Simulation summary

HISS gives Zn2GeO4 [R-3] (using the r²SCAN-relaxed structure) a calculated least direct gap of 5.09 eV. When Zn2GeO4 (R-3) is measured, the band gap is 4.9 eV (300 K).

HSE06 predicts that Cu2Al2SeS3 [C2] has a calculated least direct gap of 2.85 eV and a calculated band gap with spin-orbit coupling of 2.84 eV.

r2SCAN predicts that the strontium gallium niobium oxide Sr2GaNbO6 [Fm-3m] has a calculated least direct gap of 3.81 eV. Measurements on Sr2GaNbO6 (I4/m) find a band gap of 3.8 eV (powder, diffuse reflectance).

HSE06 predicts that C32H24N2O8Rh2 [C2/m] has a calculated least direct gap of 2.88 eV and a calculated band gap with spin-orbit coupling of 2.82 eV.

HSE06 gives the rubidium sodium plutonium fluoride RbNa2PuF6 [R3] a calculated least direct gap of 3.77 eV.

HSE06 predicts that the magnesium vanadium sulfide MgV4S8 [F-43m] has a calculated least direct gap of 1.65 eV.

r²SCAN+U gives the mercury nickel oxide HgNiO2 [P63/mmc] a calculated least direct gap of 1.56 eV.

HSE06 predicts that Zn2ScAsO6 [C2/c] has a calculated least direct gap of 4.19 eV and a calculated band gap with spin-orbit coupling of 4.19 eV.

HSE06 predicts that Eu2GeI6 [P-31m] has a calculated least direct gap of 3.09 eV and a calculated band gap with spin-orbit coupling of 2.73 eV.

r²SCAN+rVV10 gives orthorhombic BiVO4 a calculated least direct gap of 2.77 eV.

HSE06 gives Cs2NaAlH6 [Fm-3m] a calculated least direct gap of 3.59 eV and a calculated band gap with spin-orbit coupling of 3.16 eV.

HSE06 gives GaTaVO6 [P42nm] a calculated least direct gap of 3.19 eV and a calculated band gap with spin-orbit coupling of 3.17 eV.

HSE06 gives rock salt SrSe a calculated least direct gap of 3.71 eV, a calculated band gap with spin-orbit coupling of 2.92 eV and a calculated least direct gap with spin-orbit coupling of 3.56 eV. Experiment gives it a smallest direct gap of 4.47 eV (NaCl type, single crystal, 2 K, direct gap at X point) and a band gap of 3.81 eV (NaCl structure, 2 K, indirect, X-Gamma).

HSE06 predicts that Fr2CuAsCl6 [Fm-3m] has a calculated least direct gap of 2.77 eV, a calculated band gap with spin-orbit coupling of 1.53 eV and a calculated least direct gap with spin-orbit coupling of 2.75 eV.

HSE06 predicts that C12H13NO3RuSi [P-1] has a calculated least direct gap of 3.56 eV and a calculated band gap with spin-orbit coupling of 3.53 eV.

HSE06 gives orthorhombic SiSe2 a calculated least direct gap of 3.57 eV.

HSE06 gives ZnS2O6F2 [P-3] a calculated least direct gap of 8.15 eV.

r2SCAN predicts that LaSeF [P-6m2] has a calculated least direct gap of 1.73 eV. In the lab, LaSeF (P4/nmm) shows a band gap of 2.2 eV.

GW (G0W0 from r²SCAN) predicts that anti-Ruddlesden–Popper Ca4As2O [I4/mmm] has a calculated least direct gap of 2.81 eV, a quasiparticle weight at valence top of 0.77, a quasiparticle weight at conduction bottom of 0.79, a calculated band gap with spin-orbit coupling of 2.50 eV and a calculated least direct gap with spin-orbit coupling of 2.74 eV.

r2SCAN gives K2GdF5 [Pnma] a calculated least direct gap of 6.37 eV.

HSE06 predicts that Na2W2O7 [Cmce] has a calculated least direct gap of 5.47 eV and a calculated band gap with spin-orbit coupling of 5.28 eV.

GW (G0W0 from r²SCAN) gives the magnesium zinc selenide MgZnSe2 [Cm] a calculated least direct gap of 3.60 eV, a quasiparticle weight at valence top of 0.78, a quasiparticle weight at conduction bottom of 0.81, a calculated band gap with spin-orbit coupling of 3.48 eV and a calculated least direct gap with spin-orbit coupling of 3.48 eV.

r²SCAN+D4 predicts that BaZnOS [Cmcm] has a calculated least direct gap of 3.02 eV.

r²SCAN+U gives the cesium thallium plutonium oxide Cs3Tl2PuO6 [C2/m] a calculated least direct gap of 2.14 eV and a calculated band gap with spin-orbit coupling of 1.87 eV.

HSE06 gives Sr2MnAsO6 [I4/m] a calculated least direct gap of 2.57 eV.

HSE06 gives Ra3In2O5Cl2 [I4/mmm] a calculated least direct gap of 3.27 eV, a calculated band gap with spin-orbit coupling of 2.52 eV and a calculated least direct gap with spin-orbit coupling of 3.15 eV.

HSE06 predicts that PaOSCl [R3m] has a calculated least direct gap of 3.01 eV, a calculated band gap with spin-orbit coupling of 2.48 eV and a calculated least direct gap with spin-orbit coupling of 2.79 eV.

HSE06 predicts that the barium lead selenide BaPb2Se3 [Immm] has a calculated least direct gap of 2.05 eV, a calculated band gap with spin-orbit coupling of 1.24 eV and a calculated least direct gap with spin-orbit coupling of 1.24 eV.

HSE06 gives the cesium silver platinum fluoride CsAgPtF6 [P312] a calculated least direct gap of 4.37 eV, a calculated band gap with spin-orbit coupling of 4.33 eV and a calculated least direct gap with spin-orbit coupling of 4.35 eV.

HSE06 gives the indium chromium bromide InCrBr6 [C2] a calculated least direct gap of 3.25 eV.

HSE06 gives Na2Se2O7 [C2/c] a calculated least direct gap of 5.36 eV, a density of 3.26 g/cm³ and an energy above competing phases of 26 meV/atom.

r²SCAN+U predicts that CoFeIn2AlO7 [P63mc] has a calculated least direct gap of 1.54 eV.